Calculated properties

[r2SCAN meta-GGA] CaLaRh2In4 in Amm2: cell volume per atom = 22.7 Å³/atom
[r²SCAN+U] BaLuCo4O7 in Cc: energy above the convex hull = 0.0 meV per atom, crystallographic density D_x = 6.30 g/cm^3
[HSE06 hybrid DFT] Ba7Sc6Al2O19 in P63/mmc: calculated direct band gap = 3.82 eV
[r²SCAN+rVV10] Te53Ge40S7 glass (remark: a learned potential made the glass; this method failed its lab check; its conductivities tend to be low): κ_AF at 600 K = 0.155 W m-1 K-1
[r2SCAN meta-GGA] Sc3ZrRu4 in R-3m: g(E_F) = 0.59 per eV per atom
[r²SCAN with HSE06 band edges] Ba5V3O12F apatite, lanthanum substitutional on barium (La_Ba), site 4f at 1/3 2/3 0.0 (remark: further charges may be stable): 0–0 transition energy for hole capture starting from charge state 0 = 4.78 eV, Franck–Condon shift for hole capture at charge 0 = 0.42 eV, average phonon energy ⟨ħω⟩ for hole trapping at a defect of charge 0 = 76 meV, lower limit on the Huang–Rhys factor for hole capture by a center of charge 0 = 5.5, photoluminescence peak energy for radiative recombination of a valence-band hole with the defect in charge state 0 = 4.36 eV
[r²SCAN+rVV10] La3ZnN in R-3c, (0001) surface, La3Zn termination above N: work function = 3.14 eV
[r2SCAN meta-GGA] Ir2CrAl in P4/mmm: ⟨q_Bader⟩(Ir) = -1.66 e, ⟨q_Bader⟩(Cr) = 1.06 e, ⟨q_Bader⟩(Al) = 2.25 e
[optPBE-vdW] Ge3Si5 in R3m, -0.8% uniaxial strain along [0001]: calculated band gap = 0.58 eV
[r²SCAN and r²SCAN+rVV10] Al3AsSe3 in Cm (remark: signs depend on the cell's orientation): r42^ion = 0.39 pm/V, r11^ion = 0.55 pm/V, r23^ion = -0.21 pm/V, r31^ion = 0.03 pm/V, r53^ion = -0.10 pm/V, r51^ion = 0.07 pm/V
[r²SCAN+D4] CuMg2AlS4 in I-4: lowest Γ-point phonon frequency excluding acoustic modes (imaginary reported as negative) = 95.08 cm^-1, relative permittivity ε_r (electronic contribution, averaged over directions) = 4.718, directionally averaged long-wavelength refractive index = 2.172, birefringence (n_e − n_o) = 0.030
[r2SCAN meta-GGA] AuSbOS in P21: C44 = 3.2 GPa, C55 = 5.4 GPa, C66 = 9.1 GPa, C15 = 0.4 GPa, C25 = 2.4 GPa, C35 = 4.2 GPa
[DFT (PBEsol)] W2CoPd2Si4 in P3m1: formation energy per atom = 0.06 eV per atom
[r2SCAN meta-GGA] MnCoAl2 in I4/mmm: ε″ (interband, 3 eV) = 12, ε″ (interband, 5 eV) = 8.8
[r2SCAN meta-GGA] Sr2Ni3AuSb4 in P-4m2: g(E_F) = 0.44 per eV per atom
[r²SCAN+rVV10] amorphous Ge23As7Se39S31 (remark: a learned potential made the glass): ε_∞ = 5.55, zero-frequency dielectric constant = 7.44
[SevenNet-l3i5 (machine-learned potential)] NiAgB2F8 in P-3m1: C44 = 11.39 GPa, ν (Hill average) = 0.214, longitudinal sound speed in the polycrystalline material = 3.122 km s⁻¹, polycrystalline shear wave velocity = 1.884 km s⁻¹, Debye temperature derived from elastic moduli = 254.1 K
[r2SCAN meta-GGA] Pb2InTaO6 in C2/m: energy separation ΔE to the next valence band = 0.56 eV
[vdW-DF-cx] B2 CoAl in Pm-3m: bulk modulus B_0 = 191 GPa; vs expt.: bulk modulus = 162 GPa
[r2SCAN meta-GGA] LaRhZnGe2 in I-4m2: C11 = 170 GPa, C12 = 65.2 GPa, C13 = 85.5 GPa, C33 = 157 GPa, C44 = 46.3 GPa, C66 = 42.4 GPa
[r²SCAN+U+rVV10 and HSE06] Mn3VSe4 in P-43m: max. thickness-shear k² = 1.7 %, highest transverse thin-film piezoelectric coefficient e_31,f = 0.13 C/m², maximum energy harvesting figure of merit = 0.25 GPa
[r2SCAN meta-GGA] Na3Zn2PtO6 in C2/m: Pt-site μ_spin magnitude (incl. SOC) = 0.21 μB, total spin moment (SOC included) = 0.78 μB per formula unit
[r2SCAN meta-GGA] Sc2NbC2 in R-3m: logarithmic volume derivative of the magnetic moment = -0.57, hydrostatic bulk modulus = 125 GPa
[PBEsol+DMFT] MoAg8 in I4/mmm: largest lasting magnetic moment of any d shell in the paramagnetic regime = 3.376 μB, largest instantaneous d-electron local moment = 3.620 μB